First-principles data

In the lab, LaTl (Pm-3m) shows a volume of 30.49 Å³/atom (diffraction). We ran vdW-DF on CsCl-type LaTl (space group Pm-3m) and found that its V/N is 34 Å³/atom. We ran DD-r2SCANH on monoclinic Ca2Ti3O8 (space group C2/m) and found that its calculated energy band gap is 5.2 eV. When trigonal Fe2UO6 (space group P-31m) is calculated with r2SCAN+U, the formation energy is -2.3 eV per atom. We ran hybrid DFT (HSE06) on tetragonal PdIF (space group I4mm) and found that its calculated lowest direct bandgap is 1.33 eV. We ran DFT (r2SCAN) on ThCr2Si2-type ScCo2Si2 and found that its formation energy is -0.7 eV per atom. We ran DFT-PBE on Rb2CuTaS4 (space group Fddd) and found that its ρ is 3.79 g/cc, its E_compound − E_competing phases is -41 meV per atom and its E_coh is 4.30 eV per atom. We ran DFT-PBEsol on MgGeN2 (space group P3m1) (remark: doubtful: the gap is so narrow that the bands may be inverted) and found that its directional harmonic mean hole mass ⟨1/mh*⟩⁻¹ is 0.344 m0. When tetragonal KNa2Bi3 (space group P4/mmm) is calculated with r2SCAN+rVV10, the lowest plasma energy Ep over electric-field directions is 1.83 eV, the solar absorptance of a flat surface is 28 %, the −ε′/ε″ (555 nm) is 7.34, the 555 nm reflectivity is 71 % and the reflectance contrast between polarisations at 555 nm is 75 points. We ran hybrid DFT (HSE06) on tetragonal barium dihydride (BaH2) (space group P4/nmm) and found that its calculated lowest direct bandgap is 4.40 eV. When double perovskite Ca2ScNbO6 is calculated with hybrid DFT (HSE06), the calculated lowest direct bandgap is 4.91 eV. We ran PBE+D3(BJ) on a sheet of epsilon-InSe (space group P-6m2) (2 layers) and found that its cleavage energy Ecl is 0.3 J m⁻². We ran DFT (r2SCAN) on BaMnZnP2 (space group P42/mmc) and found that its ρ is 4.98 g/cc, its E_compound − E_competing phases is 16 meV per atom and its E_coh is 3.63 eV per atom. We ran r2SCAN+U on rhombohedral HgCrF6 (space group R-3) and found that its ρ is 5.63 g/cc. When cubic RhAsTe (space group P213) is calculated with DFT (r2SCAN), the formation energy is -0.6 eV per atom. We ran vdW-DF-cx on a 2D slab of monoclinic VSnS4 (space group P2/m) (1L nanosheet) and found that its cleavage energy Ecl is 0.5 J m⁻². We ran hybrid DFT (HSE06) on monoclinic Cs4WO5 (space group C2) and found that its calculated lowest direct bandgap is 4.53 eV. We ran r2SCAN+D3(BJ)-ATM on orthorhombic ordered MgZnSn0.5Si0.5O4 (space group Imm2) and found that its effective mass of electrons is 0.31 m0. When L12 scandium trialuminide (space group Pm-3m) is calculated with DFT (LDA), the near-Fermi-level density of states (DOS, window half-width ≈ 0.2 eV) is 0.300 states/eV per atom and the average Fermi velocity is 7.813 10⁵ m/s. In the lab, Cs2AgBiCl6 (Fm-3m) shows a highest zone-centre phonon of 280 cm⁻¹ (single crystal, Raman spectroscopy at 532 nm). We ran r2SCAN+rVV10 on Cs2AgBiCl6 (space group P-3m1) (remark: without LO-TO splitting) and found that its highest-frequency Γ mode without LO–TO splitting is 260 1/cm. We ran DFT (r2SCAN) on hexagonal LaIr3B2 (space group P6/mmm) and found that its Young's modulus is 304 GPa. When tetragonal KAg2SbS4 (space group I-42m) is calculated with DFT (r2SCAN), the ρ is 4.13 g/cc and the E_compound − E_competing phases is -6 meV per atom. We ran r2SCAN+rVV10 on orthorhombic Ba2BeP2 (space group Ibam) and found that its ρ is 4.34 g/cc, its E_compound − E_competing phases is -10 meV per atom and its E_coh is 4.17 eV per atom. When TiSBr (space group Pmmn) is calculated with r2SCAN, for the best-conducting or the mean polarisation, the lowest plasmon energy (best-conducting or mean polarization) is 1.73 eV. We ran hybrid DFT (HSE06) on cubic Na2GeCl6 (space group Fm-3m) and found that its calculated energy band gap is 3.0 eV. When tetragonal CsRbSe (space group P4/nmm) is calculated with hybrid DFT (HSE06), the calculated lowest direct bandgap is 2.77 eV. We ran DFT-PBEsol on trigonal Hf2TiC3 (space group P-3m1) and found that its bulk resistivity at room temperature is 15 μΩ·cm. When orthorhombic TiW2NiB3 (space group Cmc21) is calculated with r2SCAN+rVV10, the formation energy is -0.6 eV per atom. When orthorhombic chromium difluoride dioxide (CrO2F2) (space group Fmm2) is calculated with r2SCAN+rVV10, the ρ is 2.91 g/cc, the E_compound − E_competing phases is 102 meV per atom and the E_coh is 4.28 eV per atom. We ran DFT (r2SCAN) on L12 MgAg3 and found that its ρ is 8.27 g/cc, its E_compound − E_competing phases is 5 meV per atom, its E_coh is 2.70 eV per atom and its electronic density of states at the Fermi level N(EF) is 0.28 per eV per atom. We ran DFT-PBE on tetragonal AgAuSn (space group I4/mmm) and found that its elastic constant C33 is 102.6 GPa, its elastic constant C44 is 24.26 GPa, its νH is 0.397, its longitudinal sound velocity vl (polycrystalline) is 3.057 km/s, its polycrystalline shear wave velocity is 1.266 km/s and its Debye characteristic temperature from elastic data is 154.9 K. When Ba2SnI6 (space group P-3m1) is calculated with r2SCAN+rVV10, the ρ is 4.49 g/cc, the E_compound − E_competing phases is 97 meV per atom and the E_coh is 3.32 eV per atom. When CaPd2As2 (space group I4/mmm) (on the lattice of CaFe2As2) is calculated with DFT (LDA), the near-Fermi-level density of states (DOS, window half-width ≈ 0.2 eV) is 0.403 states/eV per atom.